According to r²SCAN, Sc3B4 (Immm, no. 71) has a magnetization M of 0.12 Bohr magnetons per atom. According to r²SCAN, RbAg3In2 (Cmcm, no. 63) has a magnetization M of 0.00 Bohr magnetons per atom. According to r²SCAN, Co3Ga7 (Im-3m, no. 229) has a magnetization M of 0.00 Bohr magnetons per atom. According to HSE, Ta2MnPt9 (P4/mmm) has a magnetization M of 0.42 Bohr magnetons per atom. At the TASK level, Nb4Ru2Co3Pt3 (R-3m, no. 166) (superlattice with a 2 + 2 repeat) shows a magnetization M of 0.65 Bohr magnetons per atom. At the PBEsol+SOC level, Mn2Mo3Pt2Ni3 (P4/mmm, no. 123) shows a magnetization M of 0.75 Bohr magnetons per atom. At the GGA-PBEsol level, iron monosilicide (P6/mmm, no. 191) (in the unit cell of FeGe) shows a magnetization M of 0.62 Bohr magnetons per atom. In experiments on unstrained FeSi (phase not stated), the saturation moment per atom is 0.1 μB (5 K, disordered alloy, per Fe atom, magnetisation measurements). According to r²SCAN, VWNi6 (Pmm2, no. 25) has a magnetization M of 0.00 Bohr magnetons per atom. According to r²SCAN+rVV10, HgBeTe2 (Pna21, no. 33) has a magnetization M of 0.00 Bohr magnetons per atom. At the GGA-PBEsol level, Ru3Rh2Co2 (R-3m, no. 166) shows a magnetization M of 0.47 Bohr magnetons per atom. According to r²SCAN, FePt8 (I4/mmm, no. 139) has a magnetization M of 0.66 Bohr magnetons per atom. According to r²SCAN, RbCoTaS3 (P21/m, no. 11) has a magnetization M of 0.20 Bohr magnetons per atom. According to HSE, Bi16O16(CO3)(SO3)7 (P1, no. 1) has a magnetization M of 0.00 Bohr magnetons per atom. At the r²SCAN+rVV10 level, Na2U2PuSe6 (C2/m, no. 12) shows a magnetization M of 0.91 Bohr magnetons per atom. According to r²SCAN, V5Mo4Fe (P4/mmm, no. 123) has a magnetization M of 0.00 Bohr magnetons per atom. At the LMBJ level, Na2AuCoO4 (Pm, no. 6) (under 4 GPa) shows a magnetization M of 0.00 Bohr magnetons per atom. According to optB88-vdW, K2SrAu4 (R-3m, no. 166) has a magnetization M of 0.00 Bohr magnetons per atom. At the GGA-PBEsol level, Cs2Mg2RhSb3O12 (P-4, no. 81) shows a magnetization M of 0.00 Bohr magnetons per atom. At the LDA level, tetrataenite (NiFe) shows a magnetization M of 1.48 Bohr magnetons per atom. As measured, Fe0.5Ni0.5 (alloy, Fm-3m) has a saturation moment per atom of 1.69 μB (experimental value quoted from Swartzendruber et al.). According to r²SCAN, Mn3Ni12Ga (P4/mmm, no. 123) has a magnetization M of 1.09 Bohr magnetons per atom. At the r²SCAN level, BaRh2Ge2As4 (P-1, no. 2) shows a magnetization M of 0.00 Bohr magnetons per atom. According to r²SCAN, Hf5Mn4Ir (P4/mmm) has a magnetization M of 0.00 Bohr magnetons per atom. According to r²SCAN, Cr2CoRu (Pmmm, no. 47) has a magnetization M of 0.75 Bohr magnetons per atom. At the r²SCAN level, Nb6CoGa (Pm-3, no. 200) shows a magnetization M of 0.00 Bohr magnetons per atom. At the r²SCAN+U level, K2Mn3(HPO3)4 (R-3m, no. 166) shows a magnetization M of 0.00 Bohr magnetons per atom. At the r²SCAN level, SrNi2P4 (Fddd, no. 70) shows a magnetization M of 0.00 Bohr magnetons per atom. According to vdW-DF-cx, MnAuZn6 (P4/mmm, no. 123) (ferromagnetically ordered) has a magnetization M of 0.36 Bohr magnetons per atom. According to r²SCAN, Sr28In11 (Imm2, no. 44) has a magnetization M of 0.03 Bohr magnetons per atom. According to r²SCAN, Dy3Fe2B10 (P2/m) (remark: 4f moments left out; the magnetic order is undecided) has a magnetization M of 0.00 Bohr magnetons per atom. According to r²SCAN, Li3Mn2TiSe6 (C2/m, no. 12) has a magnetization M of 0.75 Bohr magnetons per atom. At the r²SCAN+U level, NiBF6 (P-1, no. 2) (remark: the magnetic order is undecided) shows a magnetization M of 0.12 Bohr magnetons per atom. At the r²SCAN+U level, NaCe(CO3)2 (Pmc21, no. 26) shows a magnetization M of 0.10 Bohr magnetons per atom.